Calculated properties

| Compound | Space group | Case | Theory | Remark | Result | lab value |
|---|---|---|---|---|---|---|
| rhombohedral As1 In1 N1 Sb1 | R3m, No. 160 | - | HSE | - | electronic DOS in a window of about ±0.2 eV centered on the Fermi energy 0.303 states/eV per atom | - |
| triclinic C10H12CuN4O6S2 | P-1, No. 2 | - | r2SCAN+rVV10 | - | average Bader volume of Cu 10.7 Å^3; average Bader volume of C 7.9 Å^3; average Bader volume of O 16.2 Å^3; average Bader volume of N 14.3 Å^3; average Bader volume of H 4.2 Å^3; average Bader volume of S 23.7 Å^3 | - |
| rhombohedral Cr1 N4 Nb1 Ti2 | R3m, No. 160 | fixed CrV2NbN4 cell | r²SCAN | - | net spin moment 0.3 μB/atom | - |
| orthorhombic Mn3(BO3)2 (manganese orthoborate) | Pnnm, No. 58 | 600 K | r2SCAN+U | - | median MFP of heat-carrying phonons 7.6 nm; median v_g of heat-carrying phonons 3.3 km s⁻¹; median phonon scattering time for heat-carrying modes 2.4 ps | - |
| VP in contact with CdS(0001) | - | - | r2SCAN with HSE06 band edges | this method failed its lab check | electron injection barrier 0.38 eV; hole injection barrier 1.79 eV | - |
| orthorhombic Ca2 O7 Ru2 | Ima2, No. 46 | - | HSE | - | calculated smallest direct band-gap energy E_g,dir 1.75 eV | - |
| monoclinic Mn1 O6 Po2 | P2_1/c, No. 14 | - | r2SCAN+U | - | ΔE_hull 29 meV per atom; density ρ 7.53 g cm⁻³; formation enthalpy with spin-orbit coupling -1.244 eV/atom | - |
| La2Pt2Cu | Immm | - | r²SCAN | - | imaginary part of the dielectric constant due to interband transitions at 0.5 eV 43; imaginary part of the dielectric constant due to interband transitions at 0.75 eV 34; imaginary part of the dielectric constant due to interband transitions at 1 eV 32; imaginary part of the dielectric constant due to interband transitions at 1.25 eV 23; imaginary part of the dielectric constant due to interband transitions at 1.5 eV 21; imaginary part of the dielectric constant due to interband transitions at 2 eV 16 | - |
| hexagonal Rh9 Si2 Ti3 Y3 | P-62m, No. 189 | - | r²SCAN | - | second-order elastic constant C11 277 GPa; second-order elastic constant C12 116 GPa; second-order elastic constant C13 132 GPa; second-order elastic constant C33 251 GPa; second-order elastic constant C44 66.0 GPa | - |
| tetragonal Ca1 Pd9 Sn2 | P4/mmm, No. 123 | - | r²SCAN | - | main component V_zz of the EFG tensor at Ca 0.32 ×10²¹ V/m²; quadrupole asymmetry parameter for calcium 0.00; modulus of the calcium nuclear quadrupole coupling e²Qq/h 0.319 MHz; highest-frequency Ca NQR line 0.068 MHz; main component V_zz of the EFG tensor at Sn -1.91 ×10²¹ V/m²; quadrupole asymmetry parameter for tin 0.00 | - |
| Ti2SnC MAX phase | P63/mmc | - | vdW-DF2 | - | bulk modulus 112 GPa | bulk modulus = 152 GPa (211 MAX phase, hexagonal, powder, 300 K, high-pressure synchrotron XRD in DAC) |
| monoclinic V5S8 (pentavanadium octasulfide) | C2/m, No. 12 | 300 K | r²SCAN | - | κ_ph 6.8 W/(m K); κ_L (isotopically pure) 6.8 W/(m K); phonon thermal conductivity κ_ph in grains of size 100 nm 4.3 W/(m K); phonon thermal diffusivity D_ph 3.3 mm²/s; ρc_v 2.09 MJ/(m³ K); heat-capacity-weighted mean anharmonic linewidth relative to frequency (%) 1.1 | - |
| rhombohedral Cu2 Ir3 (10-11) | R-3m, No. 166 | thickness t = 4.6 Å | BEEF-vdW | doubtful: the cells may differ in a second way, such as a distortion that only some of them made, so their differences needn't come from the stated change | electronic DOS in a window of about ±0.2 eV centered on the Fermi energy 1.411 states/eV per atom | - |
| orthorhombic CoF2 (cobalt difluoride) | Pnma, No. 62 | - | r2SCAN+U | - | m*_DOS (electrons) 23 m_0; effective density of states in the conduction band at 300 K 2.8e+21 cm⁻³; energy difference from the first conduction band to the next with the same spin 0.00 eV; m_h 29 m_0; valence-band density-of-states effective mass 32 m_0; effective valence band density of states (300 K) 4.5e+21 cm⁻³ | - |
| monoclinic Au1 Ge1 Rb1 Se3 | C2/m, No. 12 | - | r2SCAN+rVV10 | - | m*_DOS (electrons) 0.57 m_0; effective density of states in the conduction band at 300 K 1.1e+19 cm⁻³; energy separation between the two lowest conduction bands 0.37 eV; m_h 1.0 m_0; valence-band density-of-states effective mass 1.6 m_0; effective valence band density of states (300 K) 4.9e+19 cm⁻³ | - |
| NaCd2AlF8 | Cmmm | - | r2SCAN shifted to the HSE06 gap | - | direct absorption onset at α = 1 μm⁻¹ 6.92 eV; calculated onset–gap separation (E_onset − E_gap) 0.52 eV; direct absorption onset at α = 10 μm⁻¹ 7.64 eV; direct absorption coefficient at 589 nm 0.00 per μm; ideal solar cell efficiency η (thickness L = 0.5 μm, direct absorption) 0.0 % | - |
| triclinic As2 Cu1 Mn2 O8 (001) | P-1, No. 2 | thickness t = 12.3 Å | r2SCAN+rVV10 | doubtful: it includes the strain energy of another functional's geometry | E_surf 0.6 J/m² | - |
| tetragonal Ge1 Hg2 Se4 | I-4, No. 82 | - | r2SCAN and r2SCAN+rVV10 | - | highest LO frequency of the IR-active modes 290 1/cm | - |
| orthorhombic Br2 Cs3 F1 | Cmcm, No. 63 | - | r2SCAN+rVV10 | - | hole effective mass along the c axis 0.72 m_0; effective mass of holes in the a direction 22 m_0 | - |
| PbGe2Br6 | C2/m | - | HSE06+BSE | doubtful: the cells may differ in a second way, such as a distortion that only some of them made, so their differences needn't come from the stated change | binding energy of the lowest Q = 0 exciton 1.207 eV; energy of the lowest optically active exciton 2.972 eV | - |
| tetragonal Mg1 Sc2 | I4/mmm, No. 139 | - | r²SCAN | - | imaginary part of the dielectric constant due to interband transitions at 0.5 eV 52; imaginary part of the dielectric constant due to interband transitions at 0.75 eV 41; imaginary part of the dielectric constant due to interband transitions at 1 eV 28; imaginary part of the dielectric constant due to interband transitions at 1.25 eV 22; imaginary part of the dielectric constant due to interband transitions at 1.5 eV 22; imaginary part of the dielectric constant due to interband transitions at 2 eV 21 | - |
| LaInSe2 | R-3m | - | r2SCAN+rVV10 | - | m*_DOS (electrons) 2.5 m_0; effective density of states in the conduction band at 300 K 1e+20 cm⁻³; energy separation between the two lowest conduction bands 0.34 eV; m_h 0.32 m_0; valence-band density-of-states effective mass 0.32 m_0; effective valence band density of states (300 K) 4.6e+18 cm⁻³ | - |
| monoclinic As1 Hg1 P1 | Cm, No. 8 | - | r2SCAN+rVV10 | - | Pugh's ratio B/G 1.94; P-wave velocity V_P 3.03 km s⁻¹; shear sound velocity 1.67 km s⁻¹; mean acoustic wave velocity 1.87 km s⁻¹; T_D 196 K; minimum lattice thermal conductivity 0.44 W/(m K) | - |
| monoclinic Bi4 Ca3 Rh2 | C2/m, No. 12 | - | r2SCAN+rVV10 | - | ρλ figure of merit along the worst transport axis 62.8 ×10⁻¹⁶ Ω m² | - |
| trigonal As1 H1 Mg1 Ra1 | P3m1, No. 156 | - | GGA-PBEsol | - | volume 23 Å^3/atom | - |
| monoclinic As2 P1 Te1 Y4 | P2/m, No. 10 | - | r2SCAN+rVV10 | - | R(450 nm) 35 %; R(550 nm) 32 %; R(633 nm) 29 %; R(650 nm) 29 % | - |
| tetragonal Cu5 Sc4 Y1 | P4/mmm, No. 123 | - | r²SCAN | - | volume-normalized absorption cross section of a small nanosphere in water (400–700 nm) 27 μm²/μm³; volume-normalized absorption cross section of a small nanosphere in water (700–1350 nm) 8.4 μm²/μm³ | - |
| Chevrel-phase UMo6S8 | - | - | r²SCAN | - | ρλ figure of merit along the worst transport axis 89.5 ×10⁻¹⁶ Ω m²; current spin polarization 67 % | - |
| triclinic Ba1 Co1 O7 P2 (100) | P-1, No. 2 | outermost layer O, subsurface O and BaCoO, from the bulk band edges | HSE | - | valence band maximum below the vacuum level 7.3 eV | - |
| orthorhombic C17H18OS2 | Iba2, No. 45 | - | r2SCAN+rVV10 | - | electron effective mass m* 2.70 m_0 | - |
| chalcopyrite zinc tin diphosphide | - | - | vdW-DF3-opt2 | - | calculated smallest direct band-gap energy E_g,dir 0.67 eV | band gap = 1.6 eV (chalcopyrite) |
| hexagonal Ga4 In7 | P-6m2, No. 187 | - | r²SCAN | - | R(450 nm) 85 %; R(550 nm) 86 %; R(633 nm) 86 %; R(650 nm) 86 % | - |